crystal & space group & case & experiment & functional & remark & highest phonon wavenumber at q = 0 (without LO–TO splitting) [1/cm] \\
\hline
CuPdAg4 & C2/m & - & - & HSE06 & without LO-TO splitting & 186 \\
SnZnK$_2$SeTe$_3$ & Cm, No. 8 & - & - & PBEsol & without LO-TO splitting & 210 \\
SiTeO$_4$ & P2$_1$/m, No. 11 & - & - & r2SCAN+D4 & without LO-TO splitting & 1044 \\
Cu$_2$VZrGe$_4$ & P4mm, No. 99 & - & - & PET-OMat-S (machine-learned potential) & without LO-TO splitting & 253 \\
AlFe$_4$VGe$_2$ & R$\bar{3}$m, No. 166 & constrained to the VFe$_4$AlSi$_2$ lattice & - & r2SCAN & without LO-TO splitting & 398 \\
PtNiCl$_6$ & R$\bar{3}$, No. 148 & - & - & PBEsol & without LO-TO splitting & 330 \\
Ru$_4$Cu$_3$LaO$_{12}$ & Im$\bar{3}$, No. 204 & - & - & r2SCAN & without LO-TO splitting & 587 \\
CaV2O6 & C2/m & - & highest zone-centre phonon 958 cm⁻¹ (powder, Raman spectroscopy) & r2SCAN+U & without LO-TO splitting & 1001 \\